First-principles data

Formula, Symmetry, System, experiment, Functional, Remark, Result
Zr6Ir5Cu, Immm, -, -, DFT-r2SCAN, -, width of the hyperbolic frequency range 0.00 eV; absorptive part ε2 of the interband dielectric function averaged from 800 to 2500 nm 37
PrRh₂Ge₂, No. 139, -, -, DFT-r2SCAN, -, "abs. cross section per particle volume (small sphere in water, 400–700 nm) 18 μm²/μm³; abs. cross section per particle volume (small sphere in water, 700–1350 nm) 6.2 μm²/μm³"
Ru₃PtNi₂, No. 51, -, -, TM, -, density of states N(E) averaged over approximately EF ± 0.4 eV 1.410 states/eV per atom
ceria (CeO2), Fm-3m, +1.5% shear strain between [001] and [110], "unstrained CeO2 (Fm-3m): electronic permittivity = 5.31 (single crystal, transmissivity and reflectivity); unstrained CeO2 (fluorite, Fm-3m): refractive index = 2.2 (infrared)", PBEsol+D4, -, "frequency of the lowest Γ-point optical mode (negative values denote imaginary frequencies) 280.3 cm⁻¹; orientationally averaged electronic relative permittivity εr,∞ 7.723; zero-frequency electronic refractive index (directional average) 2.779"
Na₂Zn₂Si₂O₇, No. 40, temp. 300 K, -, DFT-r2SCAN, -, phononic part of the thermal conductivity for heat flow along the crystallographic a axis 2.6 W/mK; κL along b 2.2 W/mK; lattice thermal conductivity κl in the c direction 3.0 W/mK
Ni₂TiO₄, No. 227, -, -, PBEsol+U, without LO-TO splitting, highest-frequency Γ mode without LO–TO splitting 759 cm⁻¹
HfZnSi, No. 62, -, -, DFT-r2SCAN, -, average Bader volume per Hf atom 14.6 Å3; average Bader volume per Zn atom 14.1 Å3; average Bader volume per Si atom 18.8 Å3
C₅H₁₀F₆N₂O₄Se₂, No. 14, -, -, rVV10, doubtful, average electron effective mass 6.69 m_e
Cs₃K₂AgSb₂, No. 166, -, -, WC, -, calculated Eg^dir 1.317 eV
Ag₄Si, No. 114, -, -, DFT-r2SCAN, -, real part of the dielectric function at 633 nm -0.34; Im(ε) at 633 nm 36
Ga₀.₁₉Sb₀.₂₄Se₀.₅S₀.₀₇ glass, -, -, -, DFT-r2SCAN, a learned potential made the glass, total dielectric constant (electronic + ionic) 21.584
CaPtZnGe₂, No. 119, -, -, DFT-r2SCAN, -, interband part of Im ε(ω) at a photon energy of 0.5 eV 31; interband part of Im ε(ω) at a photon energy of 0.75 eV 32; interband part of Im ε(ω) at a photon energy of 1 eV 27; interband part of Im ε(ω) at a photon energy of 1.25 eV 20; interband part of Im ε(ω) at a photon energy of 1.5 eV 10; interband part of Im ε(ω) at a photon energy of 2 eV 14
Sr₂Al₂Ge₂P, No. 12, -, -, DFT-r2SCAN, -, C44 21.1 GPa; C55 32.2 GPa; C66 43.6 GPa; C15 -18.2 GPa; C25 -4.6 GPa; C35 1.0 GPa
Sc4Pd2AuGa, R-3m, -, -, DFT-r2SCAN, -, 450 nm reflectance 30 %; 550 nm reflectance 37 %; 633 nm reflectance 44 %; 650 nm reflectance 45 %
Cs₄CaMn₃Cl₁₂, No. 229, -, -, r²SCAN+U+rVV10, -, ΔEf -2.14 eV per atom
Ba₅InTe₆, No. 12, -, -, r²SCAN+rVV10, -, centroid of the occupied Te 5s PDOS (E_VBM = 0) -10.07 eV; number of 5p electrons per tellurium atom in filled states 5.2; centroid of the occupied Te 5p PDOS (E_VBM = 0) -1.67 eV
NiPtAu₂, No. 99, -, -, DFT-r2SCAN, -, V/N 15.3 Å³ per atom
MnGaGe, P4/nmm, +0.75% shear strain between [110] and [001], -, DFT-r2SCAN, -, frequency of the lowest Γ-point optical mode (negative values denote imaginary frequencies) 92.41 cm⁻¹
CsYGeCl₆, No. 149, -, -, r²SCAN+rVV10, -, bulk modulus (K) 12.8 GPa
Ruddlesden-Popper Sr2TiO4, I4/mmm, "Ti vacancy, in the growth that favours it most", -, r²SCAN with HSE06 band edges, -, defect formation enthalpy with the Fermi energy at midgap 3.51 eV
CdIn₂GeN₄, No. 121, -, -, HSE06+D3, -, "calculated smallest direct band-gap energy Eg,dir 1.30 eV; theoretical density 7.04 g cm⁻³; decomposition energy (negative if stable) 35 meV/atom"
Sn₂GeSi, No. 122, -, -, DFT-r2SCAN, -, distance to the convex hull 91 meV/atom; cohesive energy of the solid 3.68 eV per atom; theoretical density 5.02 g cm⁻³; ΔHf (incl. SOC) 0.092 eV per atom
Fd-3m Ge(110) on R-3c IrF3(10-14), -, -, -, r²SCAN+rVV10, -, W_sep 2.87 J/m^2; shortest film–substrate distance 1.91 Å; interface dipole (ID) -2.82 eV
MnGaAl₃, No. 74, -, -, DFT-r2SCAN, -, abs(CQ) for Ga 58.2 MHz; highest Ga NQR frequency 29.5 MHz
calcium-ferrite-type CaCo₂O₄, -, "Li_Ca, at the allowed chemical potentials that minimize its formation energy", -, r²SCAN with HSE06 band edges, -, "E_f(q = -1, EF = E_VBM) 2.51 eV"
Cs3EuSb2O6, P-3m1, -, -, DFT-r2SCAN, -, V/N 22.8 Å³ per atom
CaSc2Cu9, R-3m, -, -, DFT-r2SCAN, -, abs(CQ) for Sc 1.22 MHz; highest Sc NQR frequency 0.261 MHz
MgPdO3, R3c, "(11-20) surface, ending in O over 2 O", -, DFT-r2SCAN, -, filled surface-state level above Ev 0.68 eV; direction-averaged surface stress (tensile positive) 1.1 N/m
TiRuNiAl, No. 99, -, -, DFT-r2SCAN, -, theoretical density 7.320 g cm⁻³; mean nearest-neighbor separation 2.568 Å; unit-cell parameter a 3.050 Å; lattice constant c 5.722 Å; average distance from the Ni site to its 14 nearest neighbors 2.752 Å
chalcopyrite LiGaTe₂, -, -, band gap = 2.31 eV (chalcopyrite), DFT-HSE06, -, calculated energy gap 2.50 eV
TiAg2, Cmmm, on the lattice of TiRu2, -, DFT-PBEsol, -, density of states N(E) averaged over approximately EF ± 0.2 eV 0.861 states/eV per atom; spin polarization around the Fermi energy 18.54 %; largest atomic spin magnetic moment 0.932 μ_B; Drude plasma energy ħω_p averaged over directions 4.456 eV; (ρλ)_avg over directions 9.848 10⁻¹⁶ Ω m²
BaIn₂Se₂S₂, No. 66, temp. 300 K, -, r²SCAN+rVV10, -, lattice contribution to the thermal conductivity 2.6 W/mK; isotopically pure lattice thermal conductivity 2.6 W/mK; polycrystalline lattice thermal conductivity (100 nm grain size) 1.7 W/mK; phonon thermal diffusivity 2.0 mm²/s; ρc_v 1.32 MJ/(m³ K); heat-capacity-weighted anharmonic phonon linewidth as a percentage of frequency 2.3